Computed values

ScPdCu3Ni (R3m, No. 160) ((0001) plane strained biaxially by +1.5%) was studied in PET-OMat-S (machine-learned potential), where its volume equals 13.7 Å3/atom. Ru3Os2ZnSi4 (P4/mmm, No. 123) was studied in r2SCAN, where its net magnetization equals 0.00 μB per atom. Within r2SCAN, W3Mo (Pmm2, No. 25) is found to have an electron-phonon coupling constant λ of 0.261 and a mean free path of electrons at 300 K of 11.34 nm. ZrV2C (Cmcm) was studied in r2SCAN, where its electron-phonon resistivity at 300 K equals 43.5 μΩ-cm. Within r2SCAN, Mg3Rh2Si3 (Pnma) is found to have a PDOS(E_F) of rhodium 4d orbitals per eV per atom of Rh of 0.40 and a PDOS(E_F) of silicon 3p orbitals per eV per atom of Si of 0.49. Y6InP2S3 (C2/m, No. 12) was studied in r2SCAN, where its avg. Bader vol. (Y) equals 15.7 Å³, its avg. Bader vol. (In) equals 36.6 Å³, its avg. Bader vol. (P) equals 30.8 Å³ and its avg. Bader vol. (S) equals 28.7 Å³. Within r2SCAN, NiPt3Ge2 (Ibam, No. 72) is found to have an absorption cross section per unit volume of a small sphere in water from 400 to 700 nm of 15 μm²/μm³ and an absorption cross section per unit volume of a small sphere in water from 700 to 1350 nm of 4.5 μm²/μm³. C17H13F3O2S (P-1) was studied in r²SCAN+rVV10, where its S 3p PDOS per atom integrated over occupied states equals 3.9, its sulfur 3p band centre (filled states only, valence band top at zero) equals -2.71 eV, its F 2p PDOS per atom integrated over occupied states equals 5.2 and its fluorine 2p band centre (filled states only, valence band top at zero) equals -6.12 eV. RaRuO4 (Pnma, No. 62) was studied in r2SCAN, where its maximum local magnetic moment equals 0.79 μ_B, its μ_0M_s equals 0.00 T and its lowest energy among non-FM spin configurations, referenced to FM equals -10 meV per magnetic atom. Within HSE06, Ba2ZnMg (Imm2, No. 44) is found to have a DOS near E_F (about ±0.2 eV) of 0.891 states/eV per atom and an average electron speed at the Fermi level of 3.603 10⁵ m/s. AlB2N3 (Cmc21) (at 4 GPa) was studied in PBEsol, where its lowest Γ-point phonon frequency excluding acoustic modes (imaginary reported as negative) equals 205.8 cm-1, its direction-averaged lattice contribution to the thermal conductivity at 300 K equals 125.7 W/(m K) and its mean phonon thermal conductivity κ_ph at 300 K, excluding phonon-isotope scattering equals 131.7 W/(m K). Within r2SCAN, La2PtCuGe2 (P-6m2, No. 187) is found to have a compression modulus of 92 GPa. Within HSE06, Ca2Na2SeTeF2 (P4mm, No. 99) is found to have a compression modulus of 44 GPa. Within HSE06, fluorine diffusing interstitially in AlAs (charge state -1) (remark: not checked against measurements) is found to have an E_m (3D) of 1.35 eV. Experimentally, PbCO3 (Pnma) has a volume of 13.54 Å³/atom (diffraction). Within MACE-MPA-0 (machine-learned potential), PbCO3 (Pmmn, No. 59) is found to have a volume of 13.3 Å3/atom. Within HSE06, RbAg3Te2 (C2/m) is found to have a calculated direct band gap of 1.01 eV, a calculated electronic band gap E_g with SOC included of 0.86 eV and a calculated E_g^dir (with SOC) of 0.86 eV. Cd2MnTe3 (I-4m2, No. 119) was studied in derived from the RPA on the spins' coupling (on r²SCAN+U's orbitals), where its ΔE_RPA = E(FM) − E(lowest antiparallel order) equals 23 meV per magnetic atom. MgNi2O4 (P2/m, No. 10) (temperature: 300) was studied in Boltzmann equation in r²SCAN+U (remark: without scattering by spins), where its κ_l,avg at T = 300 K from r²SCAN+U equals 24.1 W/(m K), its r2SCAN+U BTE phonon thermal conductivity κ_ph in the direction of poorest heat conduction at 300 K equals 15.04 W/(m K) and its κ_L,max/κ_L,min at 300 K from the r²SCAN+U phonon BTE equals 2.45. Cs3PuBr7 (Cm, No. 8) was studied in r²SCAN+rVV10, where its convex hull distance ΔE_hull equals 73 meV atom⁻¹, its E_coh equals 3.35 eV/atom, its volumetric mass density equals 4.42 g/cc and its E_form (SOC) equals -1.869 eV/atom. Y4Pd2In5 (P2/m) was studied in r2SCAN, where its reflectivity at 450 nm equals 48 %, its reflectivity at 550 nm equals 54 %, its reflectivity at 633 nm equals 54 % and its reflectivity at 650 nm equals 55 %. Within r2SCAN, SmIr4B4 (P42/n, No. 86) is found to have a modulus of rigidity of 80.7 GPa, a Young's modulus of 219 GPa, a Poisson's ratio (μ) of 0.35, a volumetric mass density of 13.8 g/cc, an incompressibility K of 247 GPa and a universal elastic anisotropy index of 0.63. Within r2SCAN, YHfFe10 (Pmmm, No. 47) is found to have a magnitude of the spin contribution to the yttrium magnetic moment in the presence of SOC of 0.34 μ_B, a magnitude of the spin contribution to the hafnium magnetic moment in the presence of SOC of 0.52 μ_B and a total m_s (with SOC) of 23.79 μB per formula unit. Within r2SCAN, Na3ScAs2Se6 (C2/m, No. 12) is found to have a convex hull distance ΔE_hull of 54 meV atom⁻¹, an E_coh of 3.34 eV/atom and a volumetric mass density of 4.43 g/cc. MgIn2GaSn2 (Ibam, No. 72) was studied in r2SCAN, where its Fermi-level DOS including spin-orbit effects equals 0.32 per eV per atom. A neutral Sb vacancy (next to 4 Al) in GaAlSb2 (R3m) (32-atom cell, from the pure elements) was studied in r²SCAN+SOC (remark: doubtful: it includes the strain energy of another functional's geometry), where its E_f equals 3.80 eV. amorphous Si37S63 was studied in r2SCAN (remark: a learned potential made the glass), where its static dielectric constant equals 4.895. LiCaAlF6 (LiCAF) was studied in r²SCAN shifted to the HSE06 gap, where its absorption threshold for vertical transitions at α = 1 μm⁻¹ equals 10.39 eV, its calculated offset of the absorption onset above the band gap equals 0.18 eV, its absorption threshold for vertical transitions at α = 10 μm⁻¹ equals 10.83 eV, its α_dir(589 nm) equals 0.00 per μm and its ideal solar cell efficiency η (thickness L = 0.5 μm, direct absorption) equals 0.0 %. Within PBE0, Si on B's site in BN (F-43m) is found to have a (1+/1−) level relative to the valence band maximum of 6.11 eV. Within r2SCAN, Ca3Pt6Al2 (Im-3m, No. 229) is found to have a NN Pt–Al separation of 2.55 Å and a NN Ca–Pt separation of 3.04 Å. Within BEEF-vdW, ZrNb2Si2C5 (P3m1, No. 156) (ordering with P3m1 symmetry, 20% of pairs unlike) is found to have a DOS near E_F (about ±0.4 eV) of 0.299 states/eV per atom. The 119Sn Mössbauer spectrum of Sc4Ru2Sn5 (P2/m) was studied in r2SCAN, where its average Mössbauer isomer shift (IS) referenced to CaSnO3 or SnO2 equals 2.10 mm/s. Within OFR2, neutral Vac_Hf (site 3 of 3) in Hf5Te8 (C2/m, No. 12) (26-atom simulation cell) is found to have a DOS near E_F (about ±0.4 eV) of 0.369 states/eV per atom.